DFT results

* cubic LaAgTi2O6 (space group Fm-3m): HSE calculated smallest direct gap 3.03 eV
* tetragonal MgBe4B3 (space group P4/mmm): r²SCAN shear modulus 128 GPa, Young's modulus E 295 GPa
* monoclinic GaBAl2N2P2 (space group Pm): GGA-PBEsol (remark: doubtful) εs 14
* 3R-WS2 (space group R3m), ultrathin sheet, 4-layer slab: PET-OMAD-S+D3(BJ) (machine-learned potential) cleavage energy Ecl 1.0 J m-2
* La2Bi (space group I4/mmm): GGA-PBEsol E_f -0.8 eV atom⁻¹
* triclinic K2PbH2S3 (space group P1): a fit to the RPA's screening (on r²SCAN's bands) inverse screening length μ 1.17 Å⁻¹
* trigonal LiScSe2 (space group P3m1): HSE calculated smallest direct gap 3.12 eV
* otavite (CdCO3) (space group R-3c), +0.75% uniaxial strain along [0001]: optB88-vdW mean atomic volume 12 Å^3/atom [expt.: unstrained CdCO3 (R-3c): volume = 11.39 Å³/atom (diffraction)]
* cubic TiNbMoRh (space group F-43m): GGA-PBEsol elastic tensor component C44 77.93 GPa, intraband plasma frequency ωp (isotropic average) 4.120 eV, orientationally averaged ρλ figure of merit 13.64 10⁻¹⁶ Ω m², νH 0.311, aggregate compressional wave velocity VP 6.180 km s⁻¹, transverse acoustic velocity vT in polycrystalline form 3.235 km s⁻¹
* hexagonal CaTaN2 (space group P63/mmc): r²SCAN magnetization M 0.1 μB/atom
* rhombohedral Mn2O3 (space group R-3): GGA-PBE ρ 5.18 g/cc, energy above the lowest-energy combination of other phases 8 meV atom⁻¹, atomization energy per atom 5.07 eV atom⁻¹ [expt.: Mn2O3 (Ia-3): cohesive energy = 2267.9 kJ/mol (298.15 K, atomisation enthalpy at 298 K); Mn2O3 (phase not stated): density = 4.89 g/cm³ (298 K)]
* tetragonal Zr2Ir (space group I4/mcm): r²SCAN ρ 10.19 g/cc, atomization energy per atom 6.90 eV atom⁻¹, DOS(EF) 0.97 per eV per atom
* wurtzite AlN, ε_[11-20] = -2.25%, uniaxial: PET-OMAD-S (machine-learned potential) mean atomic volume 10 Å^3/atom [expt.: unstrained AlN (P63mc): volume = 10.43 Å³/atom (diffraction)]
* Mg2VF6 (space group P42/mnm): r²SCAN+U (remark: the magnetic order is undecided) max. atomic moment 2.27 μ_B, magnetisation μ0M 0.34 T, energy advantage of parallel spin alignment over the best alternative arrangement 0.0 meV per magnetic atom
* monoclinic ordered Sc0.5Al0.5N (space group C2/m): GGA-PBEsol transverse acoustic velocity vT in polycrystalline form 4.767 km s⁻¹, θD^el 703.8 K
* tetragonal Mn2Pd2Al (space group I4/mmm): r²SCAN calculated Eg 0.0 eV
* trigonal Sc2H2O (space group P-3m1): r²SCAN E_f -1.7 eV atom⁻¹
* tetragonal La2V2O3S2 (space group I4/mmm): r²SCAN max. atomic moment 1.90 μ_B, magnetisation μ0M 0.00 T, energy advantage of parallel spin alignment over the best alternative arrangement -393 meV per magnetic atom
* ceria (CeO2) (space group Fm-3m), ε_[111] = -2%, uniaxial: LAK (remark: doubtful) mh* (harmonic average over directions) 1.492 m0
* tetragonal NaAlSiS4 (space group I-4): GGA-PBEsol magnetization M 0.0 μB/atom
* rhombohedral Ca6PbSI6Cl6 (space group R-3), temperature: 300: Boltzmann equation in PET-MAD, on a structure that the potential relaxed and DFT didn't average κL at 300 K (MLIP, BTE) 0.61 W/(m·K), lattice thermal conductivity along the most conductive direction at 300 K from the Boltzmann transport equation with a machine-learned potential 0.72 W/(m·K), κL along the lowest-κ direction at 300 K (MLIP, BTE) 0.56 W/(m·K), ratio of κL along the most conductive direction to that along the least conductive at 300 K (Boltzmann transport, ML interatomic potential) 1.29, average isotopically pure lattice thermal conductivity at 300 K (BTE, machine-learning potential) 0.62 W/(m·K), average phonon linewidth-to-frequency ratio at 300 K from the Boltzmann transport equation with a machine-learned interatomic potential 4.5 %
* orthorhombic CaPtN (space group Pmmm): r²SCAN+rVV10 spectral width of the hyperbolic region 2.14 eV, CIE 1976 a,b chroma 2, L* colour parameter 72, a* value 1, yellowness (b*) 2, minimum plasma energy over polarizations 0.88 eV
* tetragonal KCuO (space group I4/mmm): an optimally tuned hybrid (PBE-based, with a spin-orbit correction) calculated difference between the minimum direct gap and the fundamental gap with the optimally tuned hybrid functional 0.00 eV
* rhombohedral CuScO3 (space group R3c): r²SCAN max. atomic moment 0.85 μ_B, magnetisation μ0M 0.00 T, energy advantage of parallel spin alignment over the best alternative arrangement -186.7 meV per magnetic atom
* white tin (Sn): GGA-PBEsol density of electronic states g(E) within roughly 0.4 eV on either side of the Fermi level 0.481 states/eV per atom
* chalcopyrite-type NaPN2: GGA-PBEsol wavenumber of the lowest-lying optical phonon at the Brillouin zone centre (negative if imaginary) 150.3 cm-1, κl,avg (300 K) 15.73 W/(m·K), lattice thermal conductivity κ⊥ (normal to c) at 300 K 16.53 W/(m·K), lattice contribution to the c-axis thermal conductivity at 300 K 14.14 W/(m·K), average lattice thermal conductivity of the isotopically pure crystal at 300 K 15.74 W/(m·K)
* trigonal LiMnSe2 (space group P3m1): r²SCAN root mean square Fermi velocity 3.42 10⁵ m/s, difference in squared plasma frequency (majority spin minus minority spin) 6.1 eV²
* HfPtSi (space group F-43m): PET-OMat-S (machine-learned potential) wavenumber of the lowest-lying optical phonon at the Brillouin zone centre (negative if imaginary) 178.2 cm-1
* orthorhombic FePd2Te2 (space group Ibam): r²SCAN ρ 7.91 g/cc, energy above the lowest-energy combination of other phases 75 meV atom⁻¹, atomization energy per atom 3.71 eV atom⁻¹, DOS(EF) 0.43 per eV per atom
* tetragonal Ba2EuSbO6 (space group I4/m): r²SCAN+rVV10 magnetization M 0.6 μB/atom
* rhombohedral ordered Sc0.5Ga0.5N (space group R3m): GGA-PBEsol mean atomic volume 13 Å^3/atom
* LiHF2 (space group R-3m): BSE on r²SCAN Li K-edge XLD 9.1 Mb, BSE core-exciton binding energy of the first Li K-edge peak 1.2 eV